1. tetragonal O6Ru2W (I4_1/amd): r2SCAN largest atomic moment 0.57 μB, magnetisation 0.00 T, lead of parallel spins over the best other order -27 meV per magnetic atom
2. monolayer antimonene on WSi2(110): r2SCAN+rVV10 with HSE06 band edges (remark: the sheet didn't stay whole; this method failed a lab check: a barrier's change between two contacts, against spectra) electron barrier 0.798 eV, hole barrier 0.671 eV
3. trigonal Cr2N (P-31m): revTPSS spin moment of Cr 1.19 μB
4. a-Hf33.33O66.67 (at.%), missing oxygen atom: HSE06 (remark: this method failed its lab check; a learned potential made the glass) standard deviation over sites of the transition level above valence band (+2/-1) 0.22 eV
5. trigonal Ir2Sn2Zn (P-3m1), on the lattice of MgIr2Sn2: PBEsol density of states within about 0.2 eV of the Fermi level 0.481 states/eV per atom
6. tetragonal C2NiSc (P4/nmm): r2SCAN permittivity at 633 nm (ε1) -0.96, permittivity at 633 nm (ε2) 20
7. monoclinic Ag2RhSr8 (C2/m): r2SCAN+rVV10 plasma frequency 1.72 eV, rms Fermi velocity 3.19 ×10⁵ m/s, resistivity times mean free path 58.1 ×10⁻¹⁶ Ω m², lowest plasma frequency 1.65 eV, highest plasma frequency 1.80 eV, resistivity times mean free path along best axis 54.3 ×10⁻¹⁶ Ω m²
8. ZnPdScO4 (C2/c): r2SCAN mean Bader charge (Zn) 1.35 e, mean Bader charge (Pd) 1.21 e, mean Bader charge (Sc) 2.09 e, mean Bader charge (O) -1.16 e
9. film of orthorhombic TlAgTe(001) on cubic InP(111)A, coincidence cell 2: r2SCAN+rVV10 work of separation 0.797 J/m², shortest distance across 2.45 Å, interface dipole -0.742 eV
10. triclinic Cs2GeLi2O4 (P-1), electrons in the conduction band: HSE06 + SOC Seebeck coefficient at 600 K (doping 1e+18 per cm³) -470 μV/K, Seebeck coefficient at 600 K (doping 1e+19 per cm³) -276 μV/K, Seebeck coefficient at 600 K (doping 1e+20 per cm³) -108 μV/K
11. orthorhombic Fe14GeTi (Cmmm): r2SCAN electrons per atom (filled shells, Ge 4p) 3.4, band centre from the Fermi level (filled shells, Ge 4p) -4.39 eV
12. orthorhombic F3OSb (P2_12_12_1): r2SCAN energy above hull 4 meV/atom, cohesive energy 3.73 eV/atom, density 4.90 g/cm³, formation energy with spin-orbit coupling -2.118 eV/atom
13. RbNiScF6 (Imma): r2SCAN+U mean Bader charge (Rb) 0.94 e, mean Bader charge (Ni) 1.51 e, mean Bader charge (Sc) 2.25 e, mean Bader charge (F) -0.78 e
14. Cr2Ti4O11 (P-1): r2SCAN+U hole mass (along b) 11 m_e
15. orthorhombic CaN6Ta4 (Cmcm): HSE06 calculated band gap with spin-orbit coupling 0.00 eV
16. monoclinic AlCa2Zn2 (C2/m): r2SCAN field gradient Vzz (Al) 1.38 ×10²¹ V/m², field gradient's asymmetry (Al) 0.92, quadrupole coupling size (Al) 4.88 MHz, highest NQR line (Al) 1.31 MHz
17. alpha-SSn: optB86b-vdW formation energy -0.5 eV per atom [expt.: formation enthalpy = -100 kJ/mol]
18. rhombohedral FeMn2NiO6 (R3), on the lattice of FeNiTi2O6: PBEsol+DMFT calculated band gap 1.6 eV
19. Fr3PdF7 (P4/mbm): r2SCAN energy above hull 0.0 meV/atom, density 6.38 g/cm³, formation energy with spin-orbit coupling -2.407 eV/atom
20. orthorhombic Sb3SeY4 (Cmmm): r2SCAN+rVV10 colour CIELAB (L*) 67, colour CIELAB (a*) -2, colour CIELAB (b*) 0.00, colour CIELAB (C*) 2
21. monoclinic GaIrNi (Cm): r2SCAN electrons per atom (filled shells, Ga 4p) 2.3, band centre from the Fermi level (filled shells, Ga 4p) -4.64 eV
22. orthorhombic Ba2LaS5Sn (Cmc2_1): r2SCAN + SOC (remark: The undoped crystal's own electrons and holes change the coefficient by 10 μV/K or more up to 10²¹ per cm³ at 300 K, up to 10²¹ at 600 K and up to 10²¹ at 900 K, and the second set's often at heavier doping and lower temperature too. Those values, of which some even have their sign reversed, hang on the overlap, and on giving electrons and holes the same relaxation time. r2SCAN can close a real gap. HSE06 gives these bands no gap) undoped conductivity over relaxation time (300 K) 85 ×10¹⁸ per Ω m s, undoped conductivity over relaxation time (600 K) 85 ×10¹⁸ per Ω m s, undoped conductivity over relaxation time (900 K) 85 ×10¹⁸ per Ω m s
23. trigonal BaCl6NaY (P-31c): r2SCAN+rVV10 hole mass (in the ab plane) 15 m_e, hole mass (along c) 3.9 m_e
24. I4/mmm TiAl3(001) on P-43m Cu3NbS4(100): r2SCAN+rVV10 (remark: this method failed a lab check: work of separation) work of separation 1.62 J/m²
25. monoclinic C6H9BF3NO (P2_1/c): HSE06+D3(BJ) volume 9 Å³ per atom [expt.: volume = 9.22 Å³/atom (98 K, diffraction)]
26. Sr4RuNbO8 (Cmmm): r2SCAN energy above hull 13 meV/atom, cohesive energy 5.84 eV/atom, density 5.63 g/cm³
27. monoclinic Ca2K3O6Ta (C2/m): HSE06 calculated least direct gap 5.70 eV, calculated band gap with spin-orbit coupling 5.66 eV, calculated least direct gap with spin-orbit coupling 5.69 eV
28. C15H7BBr4F2N2 (C2/c): r2SCAN+rVV10 field gradient Vzz (B) 0.028 ×10²¹ V/m², field gradient's asymmetry (B) 0.87, quadrupole coupling size (B) 0.027 MHz, highest NQR line (B) 0.015 MHz, field gradient Vzz (N) 4.51 ×10²¹ V/m², field gradient's asymmetry (N) 0.57
29. Sr2Ag2BiSb (P-6m2), 121Sb Mössbauer spectrum: r2SCAN+rVV10 isomer shift against InSb (Sb) 1.58 mm/s, quadrupole coupling (Sb) 6.47 mm/s, field gradient Vzz (Sb) -14.8 ×10²¹ V/m², field gradient's asymmetry (Sb) 0.00
30. Cu2CdSnTeSe3 (Cm), Pr on Cd's site: r2SCAN+rVV10 with HSE06 band edges (remark: 4f levels left out) transition level above valence band (+1/0) 0.59 eV, transition level below conduction band (+1/0) 0.01 eV
31. monoclinic CdHg2Mg3Se6 (C2/m): PBEsol mean distance from the Se site to its 4 nearest neighbours 2.654 Å
32. trigonal CdS4Se2Zn5 (P3m1), +2.25% shear strain between [0001] and [11-20]: r2SCAN energy relative to the unstrained cell 0.810 meV/atom, shear stress 0.536 GPa